Computed values

Crystal; Symmetry; Case; lab value; Theory; Remark; Result
HgZnTe2; I-42d; at 3 GPa; -; PBEsol; -; average volume per atom 29.2 Å^3/atom
Ag4Cu3F10; I4/mmm; (001) surface, ending in F over Ag; -; r2SCAN; -; surface energy γ 0.47 J m⁻²
Sn4SbAsSe2; P2/m; -; -; r2SCAN+rVV10; -; "NN Sn–As separation 2.90 Å; NN Sn–Se separation 2.96 Å; NN Sn–Sb separation 2.98 Å"
Sn0.39Al0.31Ga0.3Ox glass; -; -; -; r2SCAN+rVV10; a learned potential made the glass; "ion-clamped dielectric constant 3.67; static permittivity εs 12.2"
Sr3RhSn3; C2/m; -; -; r2SCAN; -; bulk elastic modulus 44 GPa
In2B4As3Bi3; P3m1; on the lattice of In2B4As3Sb3; -; r2SCAN; without LO-TO splitting; highest-frequency Γ mode without LO–TO splitting 666 cm^-1
La3ZnAl3Ge2; P-62m; -; -; r2SCAN; -; "C11 82.5 GPa; C12 66.1 GPa; C13 53.6 GPa; C33 130 GPa; C44 65.7 GPa"
Y2MgAg; Fm-3m; -; -; r2SCAN; -; "ε″ (interband, 0.5 eV) 44; ε″ (interband, 0.75 eV) 32; ε″ (interband, 1 eV) 21; ε″ (interband, 1.25 eV) 14; ε″ (interband, 1.5 eV) 13; ε″ (interband, 2 eV) 12"
SnGeTe2; R3m; vacancy on the Ge sublattice (V_Ge), growth conditions most conducive to defect formation; -; r2SCAN+rVV10 with HSE06 band edges; Its formation energy is below zero at every Fermi level, so either the crystal takes up this defect in bulk, or a competing phase that would limit it isn't listed; formation energy (EF = Eg/2) -0.44 eV
UB4; P4/mbm; -; volume 9.97 Å³/atom (diffraction); RPBE; -; average volume per atom 10.0 Å^3/atom
LaAlO3; P21/m; -; LaAlO3 (perovskite): band gap 5.6 eV (d-state bandgap); vdW-DF-C09; -; calculated band-gap energy 4.29 eV
TaNiGe; Pnma; -; -; r2SCAN, at 300 K with vibrations; -; V(300 K) from r2SCAN with phonon contributions 14.10 Å^3/atom
NaPuMo2O8; I-4; -; -; r2SCAN+U; -; "E_hull 0.0 meV per atom; volumetric mass density 6.11 g cm⁻³"
Sr2CrN3; P-1; neutral vacancy on the Sr sublattice (V_Sr), 2i site at (0.34, 0.56, 0.3), Sr-rich conditions; -; r2SCAN; -; "unrelaxed defect formation energy 4.64 eV; ΔM_tot 2 Bohr magnetons"
W2TaMo3; Cmm2; -; -; PET-OMAD-S (machine-learned potential); -; min. optical phonon freq. at Γ (imag. as negative) 59.42 cm^-1
SrPbHg2O2S2; P3m1; -; -; mBEEF; doubtful: it includes the strain energy of another functional's geometry; enthalpy of formation -1.05 eV per atom
La3N2Se; P-3m1; -; -; r2SCAN; -; "Fermi-level DOS projected onto La 5d orbitals (per eV per La atom) 0.37; Fermi-level DOS projected onto La 4f orbitals (per eV per La atom) 0.044; Fermi-level DOS projected onto N 2p orbitals (per eV per N atom) 0.023; Fermi-level DOS projected onto Se 4p orbitals (per eV per Se atom) 0.034"
Ba7Al13; P-3m1; -; density 3.87 g/cm³ (single crystal, measured density); r2SCAN; -; "rigidity modulus 30.1 GPa; modulus of elasticity 72.0 GPa; Poisson's coefficient ν 0.20; volumetric mass density 3.99 g cm⁻³; bulk modulus −V(∂P/∂V) 39.5 GPa; elastic anisotropy index Aᵁ 0.07"
PbFCl-type YSF; -; temperature: 300 K; -; r2SCAN; -; "κL 5.4 W m⁻¹ K⁻¹; kL (no isotope scattering) 5.5 W m⁻¹ K⁻¹; lattice thermal conductivity at a grain size of 100 nm 4.2 W m⁻¹ K⁻¹; phonon thermal diffusivity 2.4 mm²/s; constant-volume heat capacity 2.29 MJ/(m³ K); anharmonic linewidth/frequency (heat-capacity-weighted, %) 2.0"
RbPbSbBr6; P312; -; -; r2SCAN + spin-orbit coupling; -; band gap Eg including spin-orbit coupling (r2SCAN) 2.64 eV
P63/mmc RhTe(10-10) on Pm-3m HoHg(100); -; -; -; r2SCAN+rVV10; -; "ideal work of separation 2.96 J m⁻²; shortest nearest-neighbor distance across the interface 2.80 Å; contact potential Vc 1.42 eV"
MgRh2Sb; P4/mmm; 121Sb Mössbauer spectrum; -; r2SCAN; -; "Sb isomer shift δ (vs. InSb) 2.46 mm/s; quadrupole coupling eQV_zz at the Sb site 0.43 mm/s; antimony electric field gradient (Vzz) -0.98 ×10²¹ V/m²; asymmetry parameter of the electric field gradient at Sb 0.00"
Cu4Sb4SeS3Te4; Pm; -; -; rev-vdW-DF2; -; calculated band-gap energy 0.26 eV
AgW6Te6; C2/m; -; -; r2SCAN+rVV10; -; "electron occupation of the 4d subshell per silver atom 9.9; band center ε_4d − EF of occupied Ag states -4.29 eV; electron occupation of the 5d subshell per tungsten atom 5.0; band center ε_5d − EF of occupied W states -2.66 eV; electron occupation of the 5s subshell per tellurium atom 1.8; band center ε_5s − EF of occupied Te states -11.35 eV"
cubic antiperovskite K3AuO(110)/cubic BaTe(100) junction; -; -; -; r2SCAN+rVV10 with HSE06 band edges; -; "valence band offset (K3AuO relative to BaTe) -1.20 eV; conduction band offset (K3AuO relative to BaTe) -1.83 eV"
PbHg2ZnTe4; P3m1; -; -; HSE06; -; "calculated direct band gap 0.769 eV; harmonic mean of the directional hole effective masses 0.247 mₑ"
YInSe3; P3m1; -; -; r2SCAN+rVV10; -; bulk elastic modulus 36 GPa
Ba3InSe4Cl; I4/mcm; neutral Li interstitial (Li_i), 36-atom host supercell, chemical potentials taken from the elemental phases; -; r2SCAN; -; E_form 0.49 eV
WSTe; R3m; +2% (0001) biaxial strain, out-of-plane dimension fixed; -; r2SCAN+D3(BJ); -; calculated band-gap energy 0.26 eV
Fe3Pd13; Amm2; neutral Pd vacancy (site 4 of 7), 32-atom cell, Pd-rich; -; PBEsol; -; E_form 1.53 eV
C10H8N2S; P-1; at 1.5 GPa; -; MACE-MPA-0+D3(BJ) (machine-learned potential); "doubtful: it relaxed to a cell whose proportions differ from the given one's by over 8%; without LO-TO splitting"; highest-frequency Γ mode without LO–TO splitting 3203 cm^-1
VO2; C2/c; -; -; r2SCAN+U; -; "mean onsite force constant of the vanadium atoms 505 N/m; mean onsite force constant of the oxygen atoms 239 N/m"